compound & symmetry & system & lab value & functional & cell volume per atom [Å³ per atom] \\
\hline
orthorhombic MnZrHf₂ & Cmcm & - & - & r2SCAN & 20.6 \\
orthorhombic MnTiSi & Pnma & - & - & r2SCAN & 14.2 \\
monoclinic Ni₁₀PtFe & C2/m & -0.8% uniaxial strain parallel to [010] & - & HISS & 11.7 \\
orthorhombic Al₈Ni₂Nb & Immm & +1.5% equibiaxial strain in (100) & - & HSE06 & 15.1 \\
rhombohedral Co₃Fe₄Si & R3̄m & - & - & r2SCAN & 11.2 \\
orthorhombic Cu₂SiS₃ & Cmc2₁ & -2% equibiaxial strain in (001) & - & HSE06 & 17.4 \\
delafossite GaAgO₂ & R3̄m & - & GaAgO2 (Pna21): volume 13.59 Å³/atom (293 K, diffraction) & BLYP+D3(BJ) & 12.5 \\
orthorhombic InCuNi & Imma & - & - & r2SCAN & 16.4 \\